First-principles data

## Zr3Ru2Si4 in C2/m
r2SCAN results
field gradient Vzz (Ru): 5.10 ×10²¹ V/m²
field gradient's asymmetry (Ru): 0.58
quadrupole coupling size (Ru): 56.7 MHz
highest NQR line (Ru): 16.1 MHz

## LiI in Fm-3m
r2SCAN+rVV10 results
volume: 26.5 Å³ per atom
observed: volume 27.00 Å³/atom (diffraction)

## Ga3AlN4 in Cm, Mg_Al, in the growth limit that most favours this defect
r2SCAN with HSE06 band edges results
remark: further charges may be stable
formation energy with Fermi level in mid gap: 0.74 eV

## AgTaS2 in P63/mmc
r2SCAN results
volume: 18.9 Å³ per atom

## Y4AuTe2Se in P2/m
r2SCAN+rVV10 results
states at the Fermi level: 0.56 per eV per atom

## HfW in Fd-3m
HISS+SOC results
calculated band gap: 0.00 eV

## C12H22O4 in P-1
r2SCAN+rVV10 results
mean Bader basin volume (C): 7.5 Å³
mean Bader basin volume (H): 6.5 Å³
mean Bader basin volume (O): 13.0 Å³

## TiNiGe in Pnma, conduction-band electrons
HSE06 + SOC results
highest power factor over relaxation time (300 K): 2.9 ×10¹⁰ W/(m K² s)
highest power factor over relaxation time (600 K): 11 ×10¹⁰ W/(m K² s)
highest power factor over relaxation time (900 K): 17 ×10¹⁰ W/(m K² s)

## DyMnB4 in Pbam
r2SCAN results
mean Bader charge (Dy): 1.66 e
mean Bader charge (Mn): 0.71 e
mean Bader charge (B): -0.59 e

## Ba2Ag in C2/m
r2SCAN results
log moment slope with log volume: 0.10
hydrostatic bulk modulus: 13.1 GPa

## GaAs/Al0.8125Ga0.1875As on GaAs(001)
HSE06 + SOC results
electron barrier from the first layer into the second: 0.189 eV
hole barrier from the first layer into the second: 0.474 eV
calculated first layer's gap: 1.30 eV
calculated second layer's gap: 1.97 eV

## ZnSnO3 in Amm2
HSE06 results
calculated band gap: 2.18 eV
observed: ZnSnO3 (R-3): optical gap 3.7 eV (at an unstated temperature, by optical absorption)

## crystalline OsV/a-Al2O3 interface, with 7 O/nm² at the interface
r2SCAN with HSE06 band edges results
remark: a learned potential made the glass; doubtful
hole barrier: 3.508 eV

## Mg2SnGeP4 in I-4
r2SCAN results
density: 3.21 g/cm³
energy above competing phases: 7 meV/atom
cohesive energy: 3.42 eV/atom

## MgScIrSn in F-43m
PBEsol results
hole mass (harmonic mean over directions): 0.446 m_e
shear modulus (Hill average): 38.96 GPa
Young's modulus (Hill average): 106.2 GPa
elastic constant C11: 140.3 GPa
elastic constant C12: 122.7 GPa

## MgZnHg2SeTe3 in Pmm2
HSE06 results
calculated band gap: 1.04 eV

## α-BaAl2Ge2, mobile holes (h⁺)
r2SCAN + SOC results
remark: The undoped crystal's own electrons and holes change the coefficient by 10 μV/K or more up to 10²⁰ per cm³ at 300 K, up to 10²⁰ at 600 K and up to 10²⁰ at 900 K, and the second set's often at heavier doping and lower temperature too. Those values, of which some even have their sign reversed, hang on the overlap, and on giving electrons and holes the same relaxation time. r2SCAN can close a real gap. HSE06 gives these bands no gap
Seebeck coefficient at 900 K (doping 1e+18 per cm³): -29 μV/K
Seebeck coefficient at 900 K (doping 1e+19 per cm³): -27 μV/K
Seebeck coefficient at 900 K (doping 1e+20 per cm³): 4 μV/K
Seebeck coefficient at 900 K (doping 1e+21 per cm³): 76 μV/K

## BaTeO3 in R3c
r2SCAN results
largest coupling of a longitudinal thickness vibration: 7.8 %
largest longitudinal piezoelectric strain coefficient: 27.5 pC/N
largest longitudinal piezoelectric stress coefficient: 0.85 C/m²
largest transverse coefficient e31,f of a clamped film: 1.22 C/m²
largest longitudinal piezoelectric voltage coefficient: 172.3 mV m/N
largest harvesting figure e31,f²/ε: 11.7 GPa

## triclinic CaSi2O5, C_O, on the 2i (0.07, 0.2, 0.39) site
r2SCAN with HSE06 band edges results
remark: further charges may be stable
transition level above valence band (+4/+3): 1.35 eV
transition level below conduction band (+4/+3): 5.59 eV
transition level above valence band (+3/+2): 2.35 eV
transition level below conduction band (+3/+2): 4.59 eV
transition level above valence band (+2/0): 2.39 eV
transition level below conduction band (+2/0): 4.55 eV

## HfMnGaC in P-6m2, nonmagnetic calculation
LDA results
density of states within about 0.2 eV of the Fermi level: 0.881 states/eV per atom
energy relative to the ferromagnetic start: 38.15 meV per Mn atom

## HfRuGa2 in P21/m, 99Ru Mössbauer spectrum
r2SCAN results
isomer shift against Ru metal (Ru): -0.33 mm/s
quadrupole coupling (Ru): 0.45 mm/s
field gradient Vzz (Ru): 5.80 ×10²¹ V/m²
field gradient's asymmetry (Ru): 0.21

## Sr3InP3 in Pnma
r2SCAN + SOC results
remark: The undoped crystal's own electrons and holes change the coefficient by 10 μV/K or more up to 10¹⁸ per cm³ at 900 K, and the second set's often at heavier doping and lower temperature too. Those values hang on the gap, and on giving electrons and holes the same relaxation time. r2SCAN usually makes a gap too narrow. HSE06 gives these bands a gap of 1.42 eV
undoped Seebeck coefficient (a, 600 K): -567 μV/K
undoped Seebeck coefficient (a, 900 K): -467 μV/K
undoped Seebeck coefficient (b, 600 K): -567 μV/K
undoped Seebeck coefficient (b, 900 K): -492 μV/K
undoped Seebeck coefficient (c, 600 K): 311 μV/K

## Ce6NbO12 in R-3
r2SCAN+U results
remark: One compound that might be among its lowest competing phases, Ce16O27 (from the Materials Project, space group P1, with 86 atoms in its primitive cell), went uncalculated, so the energy above the hull may be too low
energy above hull: 0.0 meV/atom

## BaCa2Al in P4/mmm, at the lattice parameters of BaCa2Mg
PBEsol results
resistivity times mean free path, ρλ (along c): 16.28 10⁻¹⁶ Ω m²

## VIr3 in Pmmn, 193Ir Mössbauer spectroscopy
r2SCAN results
mean isomer shift against Ir metal: 0.69 mm/s

## Cs2K2CdP2 in R-3m
r2SCAN results
lattice constant a: 5.830 Å
lattice constant c: 29.35 Å
density: 2.990 g/cm³
mean distance to the nearest neighbour: 3.053 Å

## SrRh2B2 in I4/mmm
r2SCAN results
states at the Fermi level: 0.13 per eV per atom

## TiBr2 in P-3m1
r2SCAN+U+rVV10 shifted to the HSE06 gap results
onset of direct absorption at 1 per μm: 2.81 eV
calculated onset above band gap: 0.21 eV
onset of direct absorption at 10 per μm: 2.83 eV
direct absorption at 589 nm: 0.00 per μm
efficiency of an ideal solar cell 0.5 μm thick by direct absorption: 5.0 %

## Ba3SeS2 in P-3m1
r2SCAN and r2SCAN+rVV10 results
highest polar longitudinal frequency: 247 cm-1

## SrMo2O2(P2O7)2 in P21/c
r2SCAN+U results
mean Bader charge (Sr): 1.75 e
mean Bader charge (Mo): 2.73 e
mean Bader charge (P): 3.89 e
mean Bader charge (O): -1.42 e

## Ti4AuZnN2 in P-6m2
r2SCAN results
width of hyperbolic range: 0.00 eV
mean interband ε2 from 800 to 2500 nm: 44

## MnGaGe in P4/nmm, -0.8% strain applied along the [100] axis
AM05 results
net moment: 0.56 μB per atom
observed: unstrained MnGaGe (P4/nmm): saturation moment per atom 0.5533 μB (4.2 K, saturation magnetization)